First-principles data

crystal & space group & system & measured & functional & remark & result \\
\hline
rhombohedral CaBi2GaO6 & R3 & - & - & r2SCAN & - & net magnetic moment 0.1 μB/atom \\
Sr3Cu6Ga5 & Immm & - & - & r2SCAN & - & width of hyperbolic range 0.00 eV; mean interband ε2 from 800 to 2500 nm 36 \\
monoclinic PmCuMgSe3 & P2_1/m & - & - & HSE06 & 4f levels left out & computed band gap 1.5 eV \\
monoclinic Ti3O5 & C2/m & - & - & r2SCAN+U & - & net magnetic moment 0.0 μB/atom \\
Os(0001) in contact with HfC(110) & - & - & - & r2SCAN+rVV10 & - & spacing 1.60 Å \\
tetragonal ThNCl & P4/nmm & - & - & r2SCAN & - & static dielectric constant 23 \\
monoclinic CoB2O4 & C2/c & calculated at 300 K & - & r2SCAN+U & - & lattice thermal conductivity within one 100 nm grain (a) 7.2 W/(m K); lattice thermal conductivity within one 100 nm grain (b) 9.0 W/(m K); lattice thermal conductivity within one 100 nm grain (c) 13 W/(m K) \\
orthorhombic TeO2 & Fdd2 & chlorine at the oxygen position (ClO) & - & r2SCAN with HSE06 band edges & - & zero phonon line (hole capture at charge 0) 2.84 eV; relaxation energy (hole capture at charge 0) 1.34 eV; mean phonon energy (hole capture at charge 0) 38 meV; lower bound on the Huang Rhys factor (hole capture at charge 0) 35.1; classical barrier to nonradiative capture (hole capture at charge 0) 0.42 eV; emission peak if radiative (hole capture at charge 0) 1.50 eV \\
hexagonal NiNb4S8 & P6_3/mmc & - & - & r2SCAN & - & elastic constant (C11) 210 GPa; elastic constant (C12) 60.9 GPa; elastic constant (C13) 25.3 GPa; elastic constant (C33) 115 GPa; elastic constant (C44) 43.0 GPa \\
tetragonal SrCl2F8 & I422 & - & - & r2SCAN & - & computed least direct gap 3.98 eV \\
zinc blende Ge0.5Si0.5 & F-43m & calculated at 300 K & - & r2SCAN & - & lattice thermal conductivity 130 W/(m K); isotopically pure lattice thermal conductivity 200 W/(m K); lattice thermal conductivity in 100 nm grains 30 W/(m K); lattice thermal diffusivity 81 mm²/s; isochoric heat capacity 1.67 MJ/(m³ K); heat capacity weighted anharmonic linewidth percent of frequency 0.16 \\
MnGeSe3 & R-3 & - & - & r2SCAN+rVV10 & - & quadrupole coupling size (Ge) 27.4 MHz; highest NQR line (Ge) 4.57 MHz; field gradient Vzz (Se) 24.2 ×10²¹ V/m²; field gradient's asymmetry (Se) 0.23 \\
monoclinic Rb2In2As3 & C2/m & - & - & HSE06 & - & computed band gap 0.0 eV \\
monoclinic HfZrO4(001) [ferroelectric hafnia (100)] deposited on ZrGeO4(001) & - & - & - & r2SCAN+rVV10 with HSE06 band edges & - & valence offset (film less substrate) 0.35 eV; conduction offset (film less substrate) 0.25 eV \\
tetragonal SiO2 & I4/mcm & - & SiO2 (P42/mnm): optical gap = 8.75 eV (single crystal, 290 K, optical absorption threshold); SiO2 (phase not stated): band gap = 8.8 eV & HSE06 & - & computed least direct gap 7.28 eV; computed band gap with spin-orbit coupling 7.26 eV \\
monoclinic BiIrCl6 & C2 & - & - & r2SCAN+rVV10 & - & mean electron effective mass 1.80 m_e \\